First-principles data

r2SCAN gives Y2Cu4ZnGe3 (space group P-4m2) a second-order elastic constant C11 of 196 GPa, a second-order elastic constant C12 of 47.0 GPa, a second-order elastic constant C13 of 86.6 GPa, a second-order elastic constant C33 of 167 GPa, a second-order elastic constant C44 of 61.2 GPa and a second-order elastic constant C66 of 51.9 GPa.

r2SCAN gives glassy In0.87Zn0.07Sn0.06Ox (remark: a learned potential made the glass) an εs of 15.109.

r2SCAN gives Co2 Hf1 Sc1 (space group P4/mmm) a total magnetic moment per atom of 0.29 μB per atom.

rVV10 gives C16H4Cl4P4 (space group P-1) (under an applied pressure of 1.5 GPa) a calculated energy band gap of 0.00 eV.

r2SCAN predicts that neutral V_P in Ag1 Cu2 P1 S4 (space group Pmn21) (P-rich growth conditions) has a formation energy E_f of 3.18 eV.

HSE06 predicts that Cs3 I4 Tl1 (space group R-3m) has a calculated energy band gap of 3.78 eV.

HSE06 gives Bi2 Ca4 O1 (space group I4/mmm) a lattice parameter a of 4.744 angstrom, a lattice parameter c of 16.55 angstrom, a ρ of 5.297 g/cm^3, an average distance from each atom to its closest neighbor of 2.717 angstrom, a shortest Bi nearest-neighbour distance of 3.246 angstrom and a d_max from Bi to its first coordination shell of 3.376 angstrom. As measured, it has a = 4.719 Å.

r²SCAN+rVV10 gives Bi1 Dy1 S4 Tl2 (space group P2/m) a formation energy from the elements of -1.12 eV per atom.

r2SCAN gives Ni7 Pr2 (space group R-3m) a bulk elastic modulus of 136 GPa.

r2SCAN gives Au2 Y3 (110) (space group P4/mbm) (outermost layer half a plane of Y, subsurface Y) a workfunction of 3.25 eV.

r²SCAN+rVV10 gives Br5 Fr6 I1 (space group C2/m) an energy above hull (E_hull) of 59 meV/atom, a ρ of 5.01 g/cm^3 and a ΔHf (incl. SOC) of -1.891 eV per atom.

r²SCAN+rVV10 gives B10 C10 Cu4 I5 Li1 N10 (space group P1) a calculated energy band gap of 0.60 eV.

HSE06 + SOC gives holes in Cu2InGaTe4 (space group I-4) a Seebeck coefficient at 900 K and a carrier concentration of 1e+18 cm⁻³ of 586 uV/K, a Seebeck coefficient at 900 K and a carrier concentration of 1e+19 cm⁻³ of 396 uV/K, a Seebeck coefficient at 900 K and a carrier concentration of 1e+20 cm⁻³ of 211 uV/K and a Seebeck coefficient at 900 K and a carrier concentration of 1e+21 cm⁻³ of 84 uV/K.

HSE06+D3(BJ) predicts that P4Se3 (tetraphosphorus triselenide) (space group Pnma) (remark: without LO-TO splitting) has an ω_max(Γ) of 518 cm⁻¹.

HSE06 gives Be1 Cd2 O3 (space group Cmcm) a calculated energy band gap of 1.78 eV.

PBEsol predicts that O6 Sb1 Te1 Tl1 (space group P312) has an elastic constant C13 of 24.54 GPa, an elastic constant C33 of 46.56 GPa, an elastic constant C44 of 13.37 GPa, a Poisson's ratio (Voigt–Reuss–Hill average) of 0.309, a longitudinal wave speed cL in a polycrystal of 3.862 km s⁻¹ and a transverse elastic wave velocity in the polycrystal of 2.029 km s⁻¹.

r2SCAN gives Ge4 Ir3 Pt1 Sr2 (space group P-4m2) (remark: metallic, and in good metals electrons carry most of the heat) a bulk/shear modulus ratio of 3.76, a compressional wave velocity of 4.06 km s⁻¹, a transverse sound velocity of 1.80 km s⁻¹, an average acoustic velocity of 2.03 km s⁻¹, a characteristic Debye temperature Θ of 227 K and a minimum lattice thermal conductivity of 0.60 W/m·K.

PBEsol gives TaC (tantalum carbide) (space group P63/mmc) a formation energy from the elements of -0.45 eV per atom. In experiments on TaC (Fm-3m), the formation enthalpy is -144 kJ/mol, or -0.746 eV/atom.

r²SCAN+SOC gives B1 Ga1 Zr2 (space group R-3m) (+0.5% (11-20) biaxial strain) an average volume per atom of 17.8 Å^3/atom.

HSE06 gives a (100) film of BaAu4As2 (about 12 Å thick (on the ordered crystal's own axes)) a density of states N(E) averaged over approximately EF ± 0.2 eV of 0.210 states/eV per atom.

r²SCAN+rVV10 gives Bi2 Pd2 Sr1 (space group C2/m) a main component Vzz of the EFG tensor at Sr of -4.09 ×10²¹ V/m², an asymmetry parameter η of the Sr EFG tensor of 0.47, an absolute value of the nuclear quadrupole coupling constant of strontium of 30.2 MHz, a highest NQR transition frequency for Sr of 4.94 MHz, a main component Vzz of the EFG tensor at Pd of -3.31 ×10²¹ V/m² and an asymmetry parameter η of the Pd EFG tensor of 0.34.

r2SCAN gives Au3 Sc1 (space group Pmmn) an unscreened Drude plasma energy of 4.87 eV, a minimum unscreened plasma energy over polarizations of 3.98 eV, an energy of the lowest-lying plasmon of 11.08 eV, a localized surface plasmon resonance quality factor −ε1/ε2 at 633 nm of 0.17, a solar-weighted absorptance of an optically thick sample of 41 % and a visible light transmission (VLT) through a 10 nm film of 33 %.

r²SCAN+rVV10 predicts that Ir1 Pt1 S4 (space group C2/m) has a mean Pt Bader volume of 15.9 Å3, a mean Ir Bader volume of 15.5 Å3 and a mean S Bader volume of 18.3 Å3.

r²SCAN+rVV10 gives rhombohedral SrSn2As2(0001) on a rhombohedral barium hexafluorogermanate (11-20) substrate (remark: this method failed a lab check: work of separation) an ideal work of separation (W_sep) of 0.20 J m-2.

r2SCAN predicts that Ag4 Au2 Bi3 (space group C2/m) has an unscreened Drude plasma energy of 4.93 eV, a minimum unscreened plasma energy over polarizations of 4.42 eV, an energy of the lowest-lying plasmon of 10.55 eV, a localized surface plasmon resonance quality factor −ε1/ε2 at 633 nm of 0.48, a solar-weighted absorptance of an optically thick sample of 31 % and a visible light transmission (VLT) through a 10 nm film of 18 %.

HSE06 predicts that B1 Co2 La1 P1 (space group I4mm) has a density of states N(E) averaged over approximately EF ± 0.4 eV of 0.349 states/eV per atom.

TASK gives Ca1 Cd1 O6 Te1 Zn1 (space group R3) a calculated energy band gap of 3.23 eV.

r²SCAN with HSE06 band edges predicts that Sb on Bi's site in Ba2BiSbO6 (space group R-3) (in the growth that favours it most) has an E_f(q = +2, EF = E_VBM) of -2.46 eV, an E_f(q = +1, EF = E_VBM) of -0.54 eV, an E_f(q = 0, EF = E_VBM) of 0.67 eV, an E_f(q = -1, EF = E_VBM) of 3.75 eV and an E_f(q = -2, EF = E_VBM) of 6.08 eV.

PBEsol gives L12 TiAl3 (space group Pm-3m) (+1% uniaxial strain along [110]) a density of states N(E) averaged over approximately EF ± 0.2 eV of 0.596 states/eV per atom, an average electron speed at the Fermi level of 5.167 10⁵ m/s, an elastic strain energy of 0.788 meV/atom and a uniaxial stress (tension positive) of 1.829 GPa.

r2SCAN predicts that Ga4 Pt7 Y3 (space group C2/m) has a mean Y Bader volume of 14.3 Å3, a mean Pt Bader volume of 21.8 Å3 and a mean Ga Bader volume of 13.0 Å3.

r2SCAN gives Ba2 Ge3 In1 (space group Cm) a density of states at the Fermi level of 0.43 per eV per atom.

r²SCAN+rVV10 predicts that Ag5 Au1 Te4 (space group C2/m) has a maximum ρλ over the transport axes of 269 ×10⁻¹⁶ Ω m².